We ran rVV10 on Cu2Te (copper(I) telluride) in Cmcm, no. 63 and found that its ΔE_f is 0.06 eV atom⁻¹. When Cu2Te (phase not stated) is measured, the formation enthalpy is -10 kcal/mol (298 K).

When Hf2TaSe3Te3 in P3m1, no. 156 is calculated with TM (remark: doubtful: it includes the strain energy of another functional's geometry), the ΔE_f is -0.91 eV atom⁻¹.

We ran DFT (r2SCAN) on Na2CaGeO4 in Pmn21 and found that its ΔE_f is -2.25 eV atom⁻¹.

When intermetallic MnCo4Pd in P2/m, no. 10 is calculated with optB88-vdW (remark: doubtful: it includes the strain energy of another functional's geometry), the ΔE_f is 0.08 eV atom⁻¹.

We ran DFT (PBEsol) on intermetallic AuCu2Al in Pmmm, no. 47 and found that its ΔE_f is -0.19 eV atom⁻¹.

We ran DFT (r2SCAN) on intermetallic RbAgSnBi2 in Pnma, no. 62 and found that its ΔE_f is -0.13 eV atom⁻¹.

We ran DFT (r2SCAN) on ThPt3B (thorium platinum boride) in P4mm, no. 99 and found that its ΔE_f is -1.00 eV atom⁻¹.

We ran hybrid DFT (HSE06) on CaTiO3 in R-3 and found that its ΔE_f is -3.25 eV atom⁻¹. As measured, CaTiO3 (Pnma) has a formation enthalpy of -1661 kJ/mol (298 K, Kubaschewski's thermochemical tables).

When Mg2HgZn3Se6 (magnesium mercury zinc selenide) in P3m1, no. 156 is calculated with optB88-vdW (remark: doubtful: it includes the strain energy of another functional's geometry), the ΔE_f is -0.81 eV atom⁻¹.

When intermetallic Pd6CuZn2 in P42/mnm, no. 136 is calculated with DFT (r2SCAN), the ΔE_f is -0.35 eV atom⁻¹.

We ran r2SCAN+rVV10 on NiBSe3 in C2/m and found that its ΔE_f is -0.28 eV atom⁻¹.

When TiPd5Si (titanium palladium silicide) in P4/mmm, no. 123 is calculated with PET-OMat-S (machine-learned potential), the ΔE_f is -0.69 eV atom⁻¹.